Computed values

1. BaMn₂As₂ in #139: B3LYP Debye temperature (ΘD) 229 K; vs observed: Debye temperature 246 K (tetragonal ThCr2Si2-type, calorimetric, low-temperature heat capacity)
2. C15 HfV2 in Fd-3m: r2SCAN0 Debye temperature (ΘD) 372 K; vs observed: Debye temperature 187 K (Laves phase, calorimetric)
3. Ti3AlC2 in P63/mmc: r2SCANh Debye temperature (ΘD) 823 K; vs observed: Debye temperature 758 K (312 MAX phase, from elastic constants)